Q: What does r2SCAN+rVV10 give for Ba2SnTe2Se2 (P21/m)?
A: The atomic volume is 35 Å³ per atom.

Task: estimate the AM05 result for NiSi$_{2}$P$_{3}$ (Cm, No. 8) (Cm-ordered).
Answer: atomic volume 17 Å³ per atom

Q: What does DFT (r2SCAN) give for BaGa4O7 (P-31c)?
A: The atomic volume is 13 Å³ per atom.

Task: estimate the DFT (r2SCAN) result for ordered InP$_{0.5}$Sb$_{0.5}$ (R3m, No. 160).
Answer: atomic volume 30 Å³ per atom

Q: What does r2SCAN+rVV10 give for Ag$_{3}$InTiTe$_{4}$ (P$\bar{4}$3m, No. 215)?
A: The atomic volume is 32 Å³ per atom.

Task: estimate the r2SCAN+rVV10 result for Ba$_{3}$PdAs$_{2}$ (Pnma, No. 62).
Answer: atomic volume 31 Å³ per atom

Task: estimate the DFT (r2SCAN) result for RhGaSn$_{3}$ (C2/m, No. 12).
Answer: atomic volume 22 Å³ per atom

Q: What does r2SCAN+rVV10 give for CsKNpCl6 (P-31c)?
A: The atomic volume is 34 Å³ per atom.

Q: What does MS1 give for MgBePb$_{2}$P$_{4}$ (I$\bar{4}$, No. 82)?
A: The atomic volume is 24 Å³ per atom.

Q: What does DFT (r2SCAN) give for NiZnBi (P2$_{1}$/m, No. 11)?
A: The atomic volume is 18 Å³ per atom.

Task: estimate the DFT (r2SCAN) result for RbPuO(PO4) (C2/c).
Answer: atomic volume 16 Å³ per atom

Task: estimate the DFT (r2SCAN) result for Ba$_{7}$Ca$_{2}$ (P$\bar{6}$2m, No. 189).
Answer: atomic volume 61 Å³ per atom

Task: estimate the r2SCAN+rVV10 result for USc₂Cs₂Te₆ (C2/m, no. 12).
Answer: atomic volume 39 Å³ per atom

Q: What does DFT (r2SCAN) give for Sc$_{3}$AuO (I4/mcm, No. 140)?
A: The atomic volume is 17 Å³ per atom.

Task: estimate the DFT (r2SCAN) result for La$_{2}$Pt$_{4}$GeAs$_{3}$ (P$\bar{4}$m2, No. 115).
Answer: atomic volume 20 Å³ per atom

Task: estimate the DFT (r2SCAN) result for Cr$_{2}$PdAu$_{6}$ (C2/m, No. 12).
Answer: atomic volume 17 Å³ per atom

Q: What does PET-OMat-S (machine-learned potential) give for Cu$_{4}$Ru$_{2}$NiAl$_{9}$ (P4mm, No. 99)?
A: The atomic volume is 14 Å³ per atom.

Q: What does DFT (r2SCAN) give for CaIrSiO$_{6}$ (P$\bar{3}$1c, No. 163)?
A: The atomic volume is 12 Å³ per atom.

Task: estimate the r2SCAN+rVV10 result for CsNa$_{2}$BSeS$_{2}$ (Pmmn, No. 59).
Answer: atomic volume 26 Å³ per atom

Task: estimate the hybrid DFT (HSE06) result for YCuPb (P6$_{3}$/mmc, No. 194).
Answer: atomic volume 23 Å³ per atom

Task: estimate the DFT (r2SCAN) result for Sr2CaRuSe6 (I4/m).
Answer: atomic volume 26 Å³ per atom

Task: estimate the DFT (r2SCAN) result for MnCo (Pmma, No. 51).
Answer: atomic volume 10 Å³ per atom

Q: What does r2SCAN+rVV10 give for La$_{6}$BiSb$_{2}$Se$_{3}$ (C2/m, No. 12)?
A: The atomic volume is 32 Å³ per atom.

Experimentally, NiSi (Pnma) has a volume of 12.09 Å³/atom (diffraction).
Q: What does DFT (LDA) give for nickel monosilicide (Pmmn, No. 59)?
A: The atomic volume is 11 Å³ per atom.

When Ca3SnO (Pm-3m) is measured, the volume is 22.59 Å³/atom (diffraction).
Task: estimate the r2SCAN+rVV10 result for antiperovskite Ca$_{3}$SnO.
Answer: atomic volume 22 Å³ per atom

Q: What does r2SCAN+SOC give for BeCu$_{2}$SnSe$_{2}$S$_{2}$ (C2, No. 5)?
A: The atomic volume is 20 Å³ per atom.

Q: What does DFT (PBEsol) give for Hf2FeIr2NiAl2 (P-4m2)?
A: The atomic volume is 15 Å³ per atom.

Task: estimate the HISS result for TiRhNi4 (F-43m).
Answer: atomic volume 12 Å³ per atom

Q: What does HSEsol give for Ba$_{24}$AuIn$_{16}$P$_{31}$ (P1, No. 1)?
A: The atomic volume is 29 Å³ per atom.

Q: What does MS2 give for gallium tantalate (Cmmm, No. 65) (+1% uniaxial strain parallel to [010])?
A: The atomic volume is 11 Å³ per atom.

Task: estimate the DFT (r2SCAN) result for La$_{8}$PtGe$_{5}$ (I$\bar{4}$, No. 82).
Answer: atomic volume 29 Å³ per atom

Q: What does EAM (force field) give for Ti$_{2}$WAl$_{2}$ (C2/m, No. 12) (remark: doubtful: it relaxed to a cell whose proportions differ from the given one's by over 8%)?
A: The atomic volume is 18 Å³ per atom.